Hf2TaSi2 (P4/mbm, #127), element: Hf | r²SCAN, harmonic | lowest optical phonon at Γ (negative if imaginary) by r2SCAN: 101 cm⁻¹ | highest phonon at Γ without the LO shift by r2SCAN: 454 cm⁻¹ | lowest phonon among the waves that double the cell (negative if imaginary) by r2SCAN: 72 cm⁻¹ | most imaginary phonon (negative, or 0 if there is none) by r2SCAN: 0 cm⁻¹ | top of the phonon spectrum by r2SCAN: 454 cm⁻¹ | mean phonon frequency by r2SCAN: 223 cm⁻¹
Y2Th4SnSe12 (C2/m, #12) | r²SCAN+rVV10, harmonic | lowest optical phonon at Γ (negative if imaginary) by r2SCAN: 24 cm⁻¹ | highest phonon at Γ without the LO shift by r2SCAN: 204 cm⁻¹ | lowest phonon among the waves that double the cell (negative if imaginary) by r2SCAN: 11 cm⁻¹ | most imaginary phonon (negative, or 0 if there is none) by r2SCAN: 0 cm⁻¹ | top of the phonon spectrum by r2SCAN: 221 cm⁻¹ | mean phonon frequency by r2SCAN: 121 cm⁻¹
Ge3Sb2O9 (P63/m) | r²SCAN+rVV10, harmonic | lowest optical phonon at Γ (negative if imaginary) by r2SCAN: 66 cm⁻¹ | highest phonon at Γ without the LO shift by r2SCAN: 909 cm⁻¹ | lowest phonon among the waves that double the cell (negative if imaginary) by r2SCAN: 7 cm⁻¹ | most imaginary phonon (negative, or 0 if there is none) by r2SCAN: 0 cm⁻¹ | top of the phonon spectrum by r2SCAN: 929 cm⁻¹ | mean phonon frequency by r2SCAN: 378 cm⁻¹
ordered RbBaSb0.5P0.5 (Cmm2, #35), element: Ba | r²SCAN+rVV10, harmonic | lowest optical phonon at Γ (negative if imaginary) by r2SCAN: 22 cm⁻¹ | highest phonon at Γ without the LO shift by r2SCAN: 188 cm⁻¹ | lowest phonon among the waves that double the cell (negative if imaginary) by r2SCAN: 19 cm⁻¹ | most imaginary phonon (negative, or 0 if there is none) by r2SCAN: 0 cm⁻¹ | top of the phonon spectrum by r2SCAN: 202 cm⁻¹ | mean phonon frequency by r2SCAN: 85 cm⁻¹
ThTi2O6 (C2/m, #12), element: Th | r²SCAN, harmonic | lowest optical phonon at Γ (negative if imaginary) by r2SCAN: 114 cm⁻¹ | highest phonon at Γ without the LO shift by r2SCAN: 763 cm⁻¹ | lowest phonon among the waves that double the cell (negative if imaginary) by r2SCAN: 16 cm⁻¹ | most imaginary phonon (negative, or 0 if there is none) by r2SCAN: 0 cm⁻¹ | top of the phonon spectrum by r2SCAN: 815 cm⁻¹ | mean phonon frequency by r2SCAN: 360 cm⁻¹ [experiment: highest zone-centre phonon 765 cm⁻¹ (brannerite (monoclinic), ceramic, Raman spectroscopy)]